When body-centered cubic V is calculated with DFT-LDA, the isotropically averaged linear thermal expansion coefficient (TEC) at room temperature is 7.734 ppm/°C, the Grüneisen parameter at room temperature is 1.512, the constant-pressure heat capacity (Cp) at room temperature is 24.50 J/(mol K) and the standard entropy at 298.15 K is 29.94 J/(mol K). When it is measured, the linear thermal expansion coefficient is 8 10⁻⁶/K (293 to 373 K), the Grüneisen parameter is 1.3, the heat capacity is 24.5 J/(mol K) (bcc, 273 to 373 K) and the standard entropy is 28.9 J/(mol K) (298.15 K, evaluated compilation).
When 2H-CuInO2 (P63/mmc) is calculated with PET-OMAD-S (machine-learned potential), the standard entropy at 298.15 K is 100.64 J/(mol K).
When Mg2BaAs2 (C2/m) is calculated with PET-OMAD-S (machine-learned potential), the isotropically averaged linear thermal expansion coefficient (TEC) at room temperature is 14.12 ppm/°C, the Grüneisen parameter at room temperature is 1.335, the constant-pressure heat capacity (Cp) at room temperature is 119.85 J/(mol K) and the standard entropy at 298.15 K is 175.70 J/(mol K).
When Ba2TeBr2 (P-3m1) (element: Ba) is calculated with PET-MAD, harmonic (on a structure that the potential relaxed and DFT didn't), the edge ratio ν_high/ν_low of the lowest-lying vibrational band gap predicted by an ML potential (1 for a gapless spectrum) is 1, the ZPE (MLIP) is 15.4 meV atom⁻¹, the vibrational contribution to the entropy at T = 298 K (ML potential) is 249.0 J/(mol K), the constant-volume heat capacity C_V at 298 K (MLIP, harmonic approximation) is 123.0 J/(mol K), the average vibrational frequency of Ba from a machine-learning potential is 77 cm-1 and the √⟨u²⟩ per Cartesian direction for Ba at T = 298 K (machine-learned force field) is 0.129 angstrom.